Formula; Space group; Theory; Remark; Result; measured
LiIO3; P63; RPBE; -; electronic permittivity 3.07; electronic permittivity 3.06 (along c, measured optical dielectric tensor)
AgVF₆; P4₂/mcm; HSE06; -; "electronic permittivity 3.14; refractive index 1.77; birefringence 0.010; reflectance below the gap 0.077; electronic polarisability 10.4 Å³ per formula unit"; -
Ba3Mg2As4; C2/m; HSE06; -; "electronic permittivity 8.63; refractive index 2.94; birefringence 0.104; reflectance below the gap 0.242; electronic polarisability 45.2 Å³ per formula unit"; -
RuIn₃; P4₂/mnm; r2SCAN; -; "electronic permittivity 21.8; ionic permittivity 14.3; refractive index 4.66; birefringence 0.006; reflectance below the gap 0.419; electronic polarisability 18.8 Å³ per formula unit"; -
Pb₂(HF₂)(PF₆)F₂; P1̄; r2SCAN and r2SCAN+rVV10; -; "electronic permittivity 2.57; ionic permittivity 10.4; refractive index 1.60; birefringence 0.052; reflectance below the gap 0.054; electronic polarisability 14.6 Å³ per formula unit"; -
hedenbergite (CaFeSi₂O₆); -; PBEsol+U; on the crystal relaxed again in that, with a U of 3.5 eV on Fe; electronic permittivity 3.36; -
CaHfBr₆; P3̄1m; PBE0; -; "electronic permittivity 2.52; lowest optical vibration at Γ 8 cm⁻¹; highest vibration at Γ, with the longitudinal shift 269 cm⁻¹"; -
Y₂SnF₈; C2/m; HSE06; -; "electronic permittivity 2.81; refractive index 1.68; birefringence 0.059; reflectance below the gap 0.064; electronic polarisability 12.8 Å³ per formula unit"; -
In4As3P; P-43m; HSE06; -; "electronic permittivity 11.0; refractive index 3.31; birefringence 0.000; reflectance below the gap 0.288; electronic polarisability 40.3 Å³ per formula unit"; -
Sr3LaTa3O12; R3m; HSE06; -; "electronic permittivity 4.28; refractive index 2.07; birefringence 0.053; reflectance below the gap 0.121; electronic polarisability 31.1 Å³ per formula unit"; -
CrTi₂F₉; C2; HSE06; -; "electronic permittivity 2.28; refractive index 1.51; birefringence 0.017; reflectance below the gap 0.041; electronic polarisability 12.7 Å³ per formula unit"; -
Sr₃TiMo₂O₉; C2; HSE06; -; "electronic permittivity 8.11; refractive index 2.85; birefringence 0.580; reflectance below the gap 0.231; electronic polarisability 31.8 Å³ per formula unit"; -
rutile-like MnC₄N₆; -; r2SCAN and HSE06; -; "electronic permittivity 2.70; ionic permittivity 1.96; refractive index 1.64; birefringence 0.455; reflectance below the gap 0.059; electronic polarisability 14.7 Å³ per formula unit"; -
InSb; F4̄3m; HSE06; a coarse k-mesh leaves it low; electronic permittivity 11.9; electronic permittivity 15.68 (300 K, THz-TDS and far-FTIR reflectivity)
olivine-type Mg₂GeSe₄; -; HSE06; -; "electronic permittivity 5.85; refractive index 2.42; birefringence 0.182; reflectance below the gap 0.172; electronic polarisability 24.8 Å³ per formula unit"; -
LaMoO₄; P4/nbm; HSE06; -; "electronic permittivity 4.49; refractive index 2.12; birefringence 0.052; reflectance below the gap 0.129; electronic polarisability 10.8 Å³ per formula unit"; -
CaF2; Fm-3m; LDA; -; electronic permittivity 2.37; electronic permittivity 2.056 (at visible frequencies)
In₇AlAs₈; F4̄3m; r2SCAN and r2SCAN+rVV10; -; "electronic permittivity 12.0; ionic permittivity 2.74; refractive index 3.46; birefringence 0.000; reflectance below the gap 0.304; electronic polarisability 82.1 Å³ per formula unit"; -
Na₂CN₂; C2/m; HSE06; -; "electronic permittivity 2.61; refractive index 1.62; birefringence 0.320; reflectance below the gap 0.056; electronic polarisability 5.33 Å³ per formula unit"; -
cubic ZnIn2S4; Fd-3m; HSE06; -; "electronic permittivity 6.24; refractive index 2.50; birefringence 0.000; reflectance below the gap 0.183; electronic polarisability 22.9 Å³ per formula unit"; "ZnIn2S4 (R3m): refractive index 2.5 (single crystal, at 480 nm, interference fringes at 10 micrometre wavelength); ZnIn2S4 (layered): electronic permittivity 6 (in the basal plane, 300 K, infrared)"
GdAlO₃ perovskite; -; HSE06; -; "electronic permittivity 3.92; refractive index 1.98; birefringence 0.028; reflectance below the gap 0.108; electronic polarisability 6.10 Å³ per formula unit"; -
scheelite-type LiBiF₄; -; HSE06; -; "electronic permittivity 2.68; refractive index 1.64; birefringence 0.077; reflectance below the gap 0.058; electronic polarisability 6.68 Å³ per formula unit"; -
tetragonal NbO(PO₄); -; HSE06; -; "electronic permittivity 3.60; refractive index 1.90; birefringence 0.006; reflectance below the gap 0.096; electronic polarisability 9.37 Å³ per formula unit"; -
La₃AuSnS₇; P6₃; HSE06; -; "electronic permittivity 6.66; refractive index 2.58; birefringence 0.040; reflectance below the gap 0.195; electronic polarisability 45.0 Å³ per formula unit"; -
SrGe6N8; Imm2; HSE06; -; "electronic permittivity 4.77; refractive index 2.18; birefringence 0.045; reflectance below the gap 0.138; electronic polarisability 27.1 Å³ per formula unit"; -
BaMn(BO₃)₂; R3̄; r2SCAN+U and HSE06; -; "electronic permittivity 3.95; ionic permittivity 6.93; refractive index 1.99; birefringence 0.283; reflectance below the gap 0.109; electronic polarisability 13.9 Å³ per formula unit"; -
BaAg₂MnV₂O₈; P3̄; r2SCAN+U and HSE06; -; "electronic permittivity 4.25; refractive index 2.06; birefringence 0.014; reflectance below the gap 0.120; electronic polarisability 24.2 Å³ per formula unit; highest polar longitudinal frequency 937 cm-1"; -
Mg₆HfS₈; Fm3̄m; r2SCAN; -; "electronic permittivity 5.21; ionic permittivity 9.88; refractive index 2.28; birefringence 0.000; reflectance below the gap 0.153; electronic polarisability 39.5 Å³ per formula unit"; -
MnSn₂F₆; C2/c; HSE06; -; "electronic permittivity 2.65; refractive index 1.63; birefringence 0.038; reflectance below the gap 0.057; electronic polarisability 13.8 Å³ per formula unit"; -
Rh2(SeO3)3; P63/m; r2SCAN; -; "electronic permittivity 5.39; ionic permittivity 2.93; refractive index 2.32; birefringence 0.391; reflectance below the gap 0.158; electronic polarisability 28.3 Å³ per formula unit"; -
Sr₂LaV₃O₉; C2/m; r2SCAN+U and HSE06; has imaginary modes; "electronic permittivity 6.33; refractive index 2.52; birefringence 0.270; reflectance below the gap 0.186; electronic polarisability 26.7 Å³ per formula unit; highest polar longitudinal frequency 824 cm-1"; -
LiInSe2; Pna21; HSE06; -; "electronic permittivity 5.18; refractive index 2.28; birefringence 0.044; reflectance below the gap 0.152; electronic polarisability 14.4 Å³ per formula unit"; refractive index 2.4422 (single crystal, at 650 nm, greatest principal value, as-grown crystal, n_Z)